At the LDA level, rhombohedral MgGeN2 (magnesium germanium nitride) (space group R-3m) shows a bulk modulus of 215 GPa.

According to r2SCAN, hexagonal YNi2Al (space group P63/mmc) has a bulk modulus of 98 GPa.

According to r2SCAN, SrIr3Cu2 (space group P6/mmm) has a bulk modulus of 170 GPa.

At the r²SCAN+U level, cubic Sr7LaFe8O24 (space group Pm-3m) shows a bulk modulus of 169 GPa.

According to r²SCAN+rVV10, monoclinic La4BiAsTe2 (space group P2/m) has a bulk modulus of 60 GPa.

At the r²SCAN+rVV10 level, tetragonal LiSrCuGeSe4 (space group I-4) shows a bulk modulus of 45 GPa.

At the revPBE+D3 level, cubic CeB6 (cerium hexaboride) (space group Pm-3m) shows a bulk modulus of 175 GPa. In the lab, it shows a bulk modulus of 166 GPa (simple cubic hexaboride, 300 K, x-ray diffraction under pressure).

According to r2SCAN, Pr3AsS5Cl2 (space group Cc) has a bulk modulus of 57 GPa.

According to r2SCAN, cubic FeNi7 (space group Fm-3m) has a bulk modulus of 215 GPa.

According to r2SCAN, trigonal LiCuAl (space group P3m1) has a bulk modulus of 81 GPa.

According to r2SCAN, tetragonal VZnGa (space group P4/nmm) has a bulk modulus of 97 GPa.

At the r2SCAN level, tetragonal Sc4ZnS2 (space group I4/mmm) shows a bulk modulus of 86 GPa.

At the r2SCAN level, orthorhombic Co2Pt (space group Pnma) shows a bulk modulus of 219 GPa.

At the r2SCAN level, CaBi2B4O10 (space group P-1) shows a bulk modulus of 65 GPa.

At the r2SCAN level, cubic CuGa2 (space group Fm-3m) shows a bulk modulus of 92 GPa.

At the r2SCAN level, orthorhombic MoIr2 (space group Pnma) shows a bulk modulus of 350 GPa.